Computed values

PBEsol predicts that rock-salt HfC in Fm-3m (at 8 GPa) has a density of states N(E) averaged over approximately E_F ± 0.2 eV of 0.143 states/eV per atom, a polycrystalline shear modulus in the Voigt-Reuss-Hill approximation of 208.1 GPa, a Hill-averaged Young's modulus of 502.9 GPa, an elastic constant C11 of 627.2 GPa, an elastic constant C12 of 116.9 GPa and an elastic constant C44 of 181.6 GPa. In experiments on HfC (B1 NaCl, Fm-3m) at ambient pressure, the C11 is 500 GPa (298 K) and the C12 is 114 GPa (298 K). In experiments on HfC (Fm-3m) at ambient pressure, the shear modulus is 186 GPa (average shear modulus) and the C44 is 180 GPa. In experiments on HfC (rock salt, Fm-3m) at ambient pressure, the Young's modulus is 424 GPa.
WC gives the (010) surface of Ta2O5 in Cmmm (19.7 Å film) a computed band gap of 0.91 eV. In the lab, Ta2O5 (phase not stated) shows a band gap of 4.0 eV (n-type).
r²SCAN predicts that KScOF2 in P4/mmm has an average volume per atom of 14.1 Å3/atom.
r²SCAN predicts that Rb2BaO4 in Fddd has a formation energy from the elements of -1.51 eV atom⁻¹.